Computed values

According to self-consistent phonons (a learned potential corrected by r2SCAN+rVV10, on DFT's structure as the potential relaxed it when warm), tetragonal Ca₂Rb₂SbAs (P4mm) (temperature: 300) has a lowest static frequency in the superlattice at 300 K by SCPH in a potential corrected to r2SCAN of 22 cm⁻¹, a static frequency of the softest mode that doubles the cell at 300 K by SCPH in a potential corrected to r2SCAN of 22 cm⁻¹, a static frequency of the lowest optical mode at Γ at 300 K by SCPH in a potential corrected to r2SCAN of 44 cm⁻¹, a static frequency of the lowest optical mode at Γ, if it's polar, at 300 K by SCPH in a potential corrected to r2SCAN of 44 cm⁻¹, an anharmonicity σ at 300 K by SCPH in a potential corrected to r2SCAN+rVV10 of 0.22 and a volume at 300 K by SCPH in a potential corrected to r2SCAN of 38.01 Å³ per atom.

At the self-consistent phonons (a learned potential corrected by r2SCAN, on DFT's structure as the potential relaxed it when warm) level, chalcopyrite magnesium germanium arsenide (temperature: 300) shows a lowest static frequency in the superlattice at 300 K by SCPH in a potential corrected to r2SCAN of 41 cm⁻¹, a static frequency of the softest mode that doubles the cell at 300 K by SCPH in a potential corrected to r2SCAN of 51 cm⁻¹, a static frequency of the lowest optical mode at Γ at 300 K by SCPH in a potential corrected to r2SCAN of 74 cm⁻¹, a static frequency of the lowest optical mode at Γ, if it's polar, at 300 K by SCPH in a potential corrected to r2SCAN of 74 cm⁻¹, an anharmonicity σ at 300 K by SCPH in a potential corrected to r2SCAN of 0.20 and a volume at 300 K by SCPH in a potential corrected to r2SCAN of 24.84 Å³ per atom.

At the self-consistent phonons (a learned potential corrected by r2SCAN, on DFT's structure as the potential relaxed it when warm) level, hexagonal Ca₃SbN (P6₃/mmc) (temperature: 300) shows a lowest static frequency in the superlattice at 300 K by SCPH in a potential corrected to r2SCAN of 38 cm⁻¹, a static frequency of the softest mode that doubles the cell at 300 K by SCPH in a potential corrected to r2SCAN of 38 cm⁻¹, a static frequency of the lowest optical mode at Γ at 300 K by SCPH in a potential corrected to r2SCAN of 46 cm⁻¹, an anharmonicity σ at 300 K by SCPH in a potential corrected to r2SCAN of 0.21, a volume at 300 K by SCPH in a potential corrected to r2SCAN of 23.71 Å³ per atom and a vibrational free energy at 300 K by SCPH in a potential corrected to r2SCAN of -8.0 meV per atom. In experiments on Ca3SbN (Pm-3m), the volume is 22.87 Å³/atom (diffraction).

According to self-consistent phonons (a learned potential corrected by r2SCAN, on DFT's structure as the potential relaxed it when warm), alpha-cesium lead trichloride (temperature: 300) has a lowest static frequency in the superlattice at 300 K by SCPH in a potential corrected to r2SCAN of -21 cm⁻¹, a static frequency of the softest mode that doubles the cell at 300 K by SCPH in a potential corrected to r2SCAN of -21 cm⁻¹, a static frequency of the lowest optical mode at Γ at 300 K by SCPH in a potential corrected to r2SCAN of 34 cm⁻¹, a static frequency of the lowest optical mode at Γ, if it's polar, at 300 K by SCPH in a potential corrected to r2SCAN of 34 cm⁻¹, an anharmonicity σ at 300 K by SCPH as relaxed by a learned potential corrected to r2SCAN of 0.57 and a temperature from which it is stable by SCPH in a potential corrected to r2SCAN of 600 K.

At the self-consistent phonons (a learned potential corrected by r2SCAN, on DFT's structure as the potential relaxed it when warm) level, AgAuO2 (P21/c) (temperature: 300) shows a lowest static frequency in the superlattice at 300 K by SCPH in a potential corrected to r2SCAN of 26 cm⁻¹, a static frequency of the softest mode that doubles the cell at 300 K by SCPH in a potential corrected to r2SCAN of 27 cm⁻¹, a static frequency of the lowest optical mode at Γ at 300 K by SCPH in a potential corrected to r2SCAN of 41 cm⁻¹, a static frequency of the lowest optical mode at Γ, if it's polar, at 300 K by SCPH in a potential corrected to r2SCAN of 41 cm⁻¹, an anharmonicity σ at 300 K by SCPH in a potential corrected to r2SCAN of 0.21 and a volume at 300 K by SCPH in a potential corrected to r2SCAN of 14.59 Å³ per atom.

According to self-consistent phonons (a learned potential corrected by r2SCAN, on DFT's structure as the potential relaxed it when warm), BaZn2P2 (Pnma) (temperature: 300) has a lowest static frequency in the superlattice at 300 K by SCPH in a potential corrected to r2SCAN of 39 cm⁻¹, a static frequency of the softest mode that doubles the cell at 300 K by SCPH in a potential corrected to r2SCAN of 39 cm⁻¹, a static frequency of the lowest optical mode at Γ at 300 K by SCPH in a potential corrected to r2SCAN of 57 cm⁻¹, an anharmonicity σ at 300 K by SCPH in a potential corrected to r2SCAN of 0.23, a volume at 300 K by SCPH in a potential corrected to r2SCAN of 21.46 Å³ per atom and a vibrational free energy at 300 K by SCPH in a potential corrected to r2SCAN of -21.3 meV per atom. Measurements on BaZn2P2 (I4/mmm) find a volume of 21.37 Å³/atom (diffraction).

At the self-consistent phonons (a learned potential corrected by r2SCAN, on DFT's structure as the potential relaxed it when warm) level, orthorhombic CuTaBa₃As₄ (Pnma) (temperature: 300) shows a lowest static frequency in the superlattice at 300 K by SCPH in a potential corrected to r2SCAN of -3 cm⁻¹, a static frequency of the softest mode that doubles the cell at 300 K by SCPH in a potential corrected to r2SCAN of -3 cm⁻¹, a static frequency of the lowest optical mode at Γ at 300 K by SCPH in a potential corrected to r2SCAN of 2 cm⁻¹, a static frequency of the lowest optical mode at Γ, if it's polar, at 300 K by SCPH in a potential corrected to r2SCAN of 2 cm⁻¹, an anharmonicity σ at 300 K by SCPH in a potential corrected to r2SCAN of 0.23 and a volume at 300 K by SCPH in a potential corrected to r2SCAN of 31.51 Å³ per atom.

At the self-consistent phonons (a learned potential corrected by r2SCAN, on DFT's structure as the potential relaxed it when warm) level, hexagonal ZnKSb (P6₃/mmc) (temperature: 300) shows a lowest static frequency in the superlattice at 300 K by SCPH in a potential corrected to r2SCAN of 25 cm⁻¹, a static frequency of the softest mode that doubles the cell at 300 K by SCPH in a potential corrected to r2SCAN of 25 cm⁻¹, a static frequency of the lowest optical mode at Γ at 300 K by SCPH in a potential corrected to r2SCAN of 37 cm⁻¹, an anharmonicity σ at 300 K by SCPH in a potential corrected to r2SCAN of 0.24, a volume at 300 K by SCPH in a potential corrected to r2SCAN of 31.84 Å³ per atom and a vibrational free energy at 300 K by SCPH in a potential corrected to r2SCAN of -54.0 meV per atom. When it is measured, the volume is 31.24 Å³/atom (diffraction).

According to self-consistent phonons (a learned potential corrected by r2SCAN+rVV10, on DFT's structure as the potential relaxed it when warm), RbMgSb (P4/nmm) (temperature: 300) has a lowest static frequency in the superlattice at 300 K by SCPH in a potential corrected to r2SCAN of 20 cm⁻¹, a static frequency of the softest mode that doubles the cell at 300 K by SCPH in a potential corrected to r2SCAN of 20 cm⁻¹, a static frequency of the lowest optical mode at Γ at 300 K by SCPH in a potential corrected to r2SCAN of 63 cm⁻¹, an anharmonicity σ at 300 K by SCPH in a potential corrected to r2SCAN+rVV10 of 0.22, a volume at 300 K by SCPH in a potential corrected to r2SCAN of 34.03 Å³ per atom and a vibrational free energy at 300 K by SCPH in a potential corrected to r2SCAN of -49.0 meV per atom.

At the self-consistent phonons (a learned potential corrected by r2SCAN+rVV10, on DFT's structure as the potential relaxed it when warm) level, tetragonal AgCsCl₂ (I4̄m2) (temperature: 300) shows a lowest static frequency in the superlattice at 300 K by SCPH in a potential corrected to r2SCAN of 16 cm⁻¹, a static frequency of the softest mode that doubles the cell at 300 K by SCPH in a potential corrected to r2SCAN of 24 cm⁻¹, a static frequency of the lowest optical mode at Γ at 300 K by SCPH in a potential corrected to r2SCAN of 42 cm⁻¹, a static frequency of the lowest optical mode at Γ, if it's polar, at 300 K by SCPH in a potential corrected to r2SCAN of 42 cm⁻¹, an anharmonicity σ at 300 K by SCPH as relaxed by a learned potential corrected to r2SCAN+rVV10 of 0.41 and a vibrational free energy at 300 K by SCPH in a potential corrected to r2SCAN of -68.8 meV per atom.

At the self-consistent phonons (a learned potential corrected by r2SCAN, on DFT's structure as the potential relaxed it when warm) level, rhombohedral scandium(III) telluride (R3̄c) (temperature: 300) shows a lowest static frequency in the superlattice at 300 K by SCPH in a potential corrected to r2SCAN of 27 cm⁻¹, a static frequency of the softest mode that doubles the cell at 300 K by SCPH in a potential corrected to r2SCAN of 37 cm⁻¹, a static frequency of the lowest optical mode at Γ at 300 K by SCPH in a potential corrected to r2SCAN of 59 cm⁻¹, an anharmonicity σ at 300 K by SCPH in a potential corrected to r2SCAN of 0.23, a volume at 300 K by SCPH in a potential corrected to r2SCAN of 30.82 Å³ per atom and a vibrational free energy at 300 K by SCPH in a potential corrected to r2SCAN of -44.8 meV per atom. As measured, Sc2Te3 (Fddd) has a volume of 29.41 Å³/atom (298 K, diffraction).

According to self-consistent phonons (a learned potential corrected by r2SCAN+rVV10, on DFT's structure as the potential relaxed it when warm), orthorhombic Cs₂Te₂ (Pbam) (temperature: 300) has a lowest static frequency in the superlattice at 300 K by SCPH in a potential corrected to r2SCAN of 18 cm⁻¹, a static frequency of the softest mode that doubles the cell at 300 K by SCPH in a potential corrected to r2SCAN of 18 cm⁻¹, a static frequency of the lowest optical mode at Γ at 300 K by SCPH in a potential corrected to r2SCAN of 27 cm⁻¹, a static frequency of the lowest optical mode at Γ, if it's polar, at 300 K by SCPH in a potential corrected to r2SCAN of 27 cm⁻¹, an anharmonicity σ at 300 K by SCPH in a potential corrected to r2SCAN+rVV10 of 0.27 and a vibrational free energy at 300 K by SCPH in a potential corrected to r2SCAN of -94.5 meV per atom.

At the self-consistent phonons (a learned potential corrected by r2SCAN, on DFT's structure as the potential relaxed it when warm) level, trigonal Zn₂CaAs₂ (P3̄m1) (temperature: 300) shows a lowest static frequency in the superlattice at 300 K by SCPH in a potential corrected to r2SCAN of 27 cm⁻¹, a static frequency of the softest mode that doubles the cell at 300 K by SCPH in a potential corrected to r2SCAN of 43 cm⁻¹, a static frequency of the lowest optical mode at Γ at 300 K by SCPH in a potential corrected to r2SCAN of 70 cm⁻¹, an anharmonicity σ at 300 K by SCPH in a potential corrected to r2SCAN of 0.26, a volume at 300 K by SCPH in a potential corrected to r2SCAN of 21.10 Å³ per atom and a vibrational free energy at 300 K by SCPH in a potential corrected to r2SCAN of -29.5 meV per atom. Experimentally, it has a volume of 21.03 Å³/atom (diffraction).

According to self-consistent phonons (a learned potential corrected by r2SCAN, on DFT's structure as the potential relaxed it when warm), trigonal GaSrSiH (P3m1) (temperature: 300) has a lowest static frequency in the superlattice at 300 K by SCPH in a potential corrected to r2SCAN of 47 cm⁻¹, a static frequency of the softest mode that doubles the cell at 300 K by SCPH in a potential corrected to r2SCAN of 80 cm⁻¹, a static frequency of the lowest optical mode at Γ at 300 K by SCPH in a potential corrected to r2SCAN of 123 cm⁻¹, a static frequency of the lowest optical mode at Γ, if it's polar, at 300 K by SCPH in a potential corrected to r2SCAN of 123 cm⁻¹, an anharmonicity σ at 300 K by SCPH in a potential corrected to r2SCAN of 0.31 and a vibrational free energy at 300 K by SCPH in a potential corrected to r2SCAN of 31.5 meV per atom.

At the self-consistent phonons (a learned potential corrected by r2SCAN, on DFT's structure as the potential relaxed it when warm) level, monoclinic Sc₂SeS₂ (C2/m) (temperature: 300) shows a lowest static frequency in the superlattice at 300 K by SCPH in a potential corrected to r2SCAN of 52 cm⁻¹, a static frequency of the softest mode that doubles the cell at 300 K by SCPH in a potential corrected to r2SCAN of 58 cm⁻¹, a static frequency of the lowest optical mode at Γ at 300 K by SCPH in a potential corrected to r2SCAN of 108 cm⁻¹, an anharmonicity σ at 300 K by SCPH in a potential corrected to r2SCAN of 0.21, a volume at 300 K by SCPH in a potential corrected to r2SCAN of 22.52 Å³ per atom and a vibrational free energy at 300 K by SCPH in a potential corrected to r2SCAN of -3.5 meV per atom.